Simulation summary

1. Er$_{0.75}$Gd$_{0.25}$VO$_4$ (space group I4$_1$/amd), random alloy: HSE06 hybrid DFT (remark: 4f levels left out) calculated band gap 4.5 eV
2. Hf$_2$Zn$_2$Ga (space group Cmmm): DFT (PBEsol) calculated band gap 0.0 eV
3. Cd4Se2STe (space group Cmmm): HSE06 hybrid DFT calculated band gap 0.0 eV
4. Cs4Pt2S2TeSe (space group Cm), at 6 GPa: HSE06 hybrid DFT calculated band gap 2.0 eV
5. LuAlO3 (space group Pnma), (001) surface, 5.1 Å film: HSEsol calculated band gap 5.0 eV
6. RbReO$_4$ (space group I4$_1$/a), +3% biaxial strain in the (100) plane: HSE06 hybrid DFT calculated band gap 5.8 eV
7. Ag4S2F (space group Cmcm): HSE06 hybrid DFT calculated band gap 0.0 eV
8. MgCoAs (010) surface (space group Pnma), 5.9 Å film: DFT-LDA calculated band gap 0.0 eV
9. orthorhombic BaTiO$_3$: G0W0 with spin-orbit coupling calculated band gap 3.9 eV; vs lab value: BaTiO3 (P4mm): band gap 3.1 eV (powder, diffuse reflectance)
10. WO3 (space group P63): HSE06 hybrid DFT calculated band gap 3.4 eV; vs lab value: WO3 (P21/c): band gap 2.7 eV
11. TaMo$_2$B$_2$ (space group P4/mbm), +1.6% biaxial strain in the (001) plane: HSE06 hybrid DFT calculated band gap 0.0 eV
12. K$_2$ZnSn (space group Cmcm): HSE06 hybrid DFT calculated band gap 0.6 eV
13. C$_7$H$_6$N$_2$S$_8$ (space group C2): HSE06+D3(BJ) (remark: doubtful: a missing or small moment may come from starting with too little spin, or none) calculated band gap 0.0 eV
14. YClBr2 (space group C2/m), +2.25% biaxial strain in the (001) plane: DD-r2SCANH calculated band gap 7.2 eV
15. FeSi-type RuGe: HSE06 hybrid DFT calculated band gap 0.6 eV; vs lab value: band gap 0.15 eV (B20 cubic, ceramic, electrical resistivity)
16. SnPt$_2$S$_3$Se$_3$ (space group P3m1), -2.4% biaxial strain in the (0001) plane, other dimensions held: HSE06+D3 calculated band gap 1.3 eV